{"formula": "rock-salt PbTe", "sg": "Fm-3m", "xc": "GGA-PBEsol", "direction-averaged CLTE at 300 K [10⁻⁶/K]": 18.26, "Grüneisen parameter at 300 K": 2.007, "heat capacity at constant pressure (300 K) [J/(mol K)]": 51.00, "S(298.15 K) [J/(mol K)]": 108.38, "measured": "linear thermal expansion coefficient 19.8 10⁻⁶/K (300 K), Grüneisen parameter 2.03 (rocksalt, temperature-independent value, diffraction), heat capacity 50.7 J/(mol K), standard entropy 110 J/(mol K) (298 K)"}
{"formula": "YPd2Si2 (yttrium palladium silicide)", "sg": "I4/mmm", "xc": "PET-OMAD-S (machine-learned potential)", "lowest optical phonon frequency at Γ (imaginary shown as negative) [cm⁻¹]": 107.2, "direction-averaged CLTE at 300 K [10⁻⁶/K]": 11.09, "Grüneisen parameter at 300 K": 1.930, "heat capacity at constant pressure (300 K) [J/(mol K)]": 116.05, "S(298.15 K) [J/(mol K)]": 153.35}
{"formula": "LiNi2H3 (lithium nickel hydride)", "sg": "C2/c", "xc": "a learned potential, quasi-harmonic to first order, at constant pressure, on a structure that the potential relaxed and DFT didn't", "heat capacity at constant pressure at 300 K by a learned potential [J/(mol K)]": 97.2}
{"formula": "rock-salt CsCl", "sg": "Fm-3m", "xc": "PET-OMAD-S (machine-learned potential)", "direction-averaged CLTE at 300 K [10⁻⁶/K]": 44.43, "Grüneisen parameter at 300 K": 1.903, "heat capacity at constant pressure (300 K) [J/(mol K)]": 52.98, "S(298.15 K) [J/(mol K)]": 105.62, "measured": "CsCl (Pm-3m): linear thermal expansion coefficient 55.5 10⁻⁶/K (298 to 573 K, thermomechanical analyser), Grüneisen parameter 1.97 (expansion), standard entropy 101 J/(mol K) (298.15 K, evaluated compilation); CsCl (sII): heat capacity 52.5 J/(mol K) (298.15 K)"}
{"formula": "intermetallic LiNi4In", "sg": "F-43m", "xc": "a learned potential, quasi-harmonic to first order, at constant pressure, on a structure that the potential relaxed and DFT didn't", "heat capacity at constant pressure at 300 K by a learned potential [J/(mol K)]": 139.8}
{"formula": "LuSiB3O8", "sg": "P21/c", "xc": "a learned potential, harmonic, at constant volume, on a structure that the potential relaxed and DFT didn't", "harmonic heat capacity at 298 K by a learned potential [J/(mol K)]": 172}
{"formula": "TlAgHgTe2 (thallium silver mercury telluride)", "sg": "Pnma", "case": "temperature: 600", "xc": "self-consistent phonons (a learned potential corrected by r²SCAN, on DFT's structure as the potential relaxed it when warm)", "S_vib (600 K, SCPH, r2SCAN-corrected MLIP) [J/(mol K)]": 372.5, "anharmonicity score at 600 K for classical nuclei from SCPH with an r²SCAN-corrected ML potential": 0.58}
{"formula": "Ti3AlB (titanium aluminum boride)", "sg": "Pm-3m", "xc": "PET-OMAD-S (machine-learned potential)", "lowest optical phonon frequency at Γ (imaginary shown as negative) [cm⁻¹]": 198.0, "direction-averaged CLTE at 300 K [10⁻⁶/K]": 7.338, "Grüneisen parameter at 300 K": 1.275, "heat capacity at constant pressure (300 K) [J/(mol K)]": 103.50, "S(298.15 K) [J/(mol K)]": 112.95}